hexagonal Gd2O2S, T = 300 K | r²SCAN | intragranular κ_lat along the a axis (grain size 100 nm) 9.3 W m⁻¹ K⁻¹ | intragrain lattice thermal conductivity along b for a grain size of 100 nm 9.3 W m⁻¹ K⁻¹ | lattice thermal conductivity along the c axis within a single 100 nm grain 4.8 W m⁻¹ K⁻¹
InAlP2(110) with a Zr overlayer | r²SCAN | specific interfacial energy -1.41 J/m2
Ca2PtAl3 (P63/mmc) | r²SCAN | 5d-projected electron count per Pt site in the occupied bands 9.1 | platinum 5d band centre (filled states only, Fermi level at zero) -3.73 eV | 3p-projected electron count per Al site in the occupied bands 2.7 | aluminum 3p band centre (filled states only, Fermi level at zero) -2.82 eV
tetragonal magnesium cadmium mercury sulfide Mg2CdHg5S8 (I-42m) | LAK (remark: doubtful: it includes the strain energy of another functional's geometry) | ΔE_mix vs. P-4m2 MgCd3S4 and P-4m2 MgHg3S4 1.121 meV per atom
crystalline Nb/Al2O3 interface, with 4.5 O/nm² at the interface | r²SCAN (remark: a learned potential made the glass; this method failed its lab check) | EWF 3.964 eV
orthorhombic sodium lithium zinc bromide Na2LiZnBr5 (Cmc21) | r2SCAN+rVV10 | avg. Bader charge (Na) 0.89 e | avg. Bader charge (Li) 0.91 e | avg. Bader charge (Zn) 1.01 e | avg. Bader charge (Br) -0.74 e
BaNiSn3 (I4mm) | PBEsol with spin–orbit coupling | resistivity temperature coefficient α at 300 K 0.35 % per K | ρ(77 K) 3.9 μΩ·cm | ρ_wire (8 nm, 300 K, best of three axes) 40 μΩ·cm | current-weighted MFP at 300 K 11 nm | Drude lifetime τ_D at T = 300 K 15 fs | electronic thermal conductivity κ_e at 300 K estimated using the Wiedemann-Franz law 36 W m⁻¹ K⁻¹
CeRu2Si2 (I4/mmm) | B3LYP | volume per atom 18.1 Å³/atom; vs experiment: volume = 17.15 Å³/atom (diffraction)